Formula  Symmetry  Functional  Cell volume per atom [Å^3/atom]  expt.
hexagonal Zr₂TiN  P6₃/mmc, hexagonal  r2SCAN  16.8  -
CsBi4Te6  C2/m  SCAN  37.2  volume = 36.49 Å³/atom (293 K, diffraction)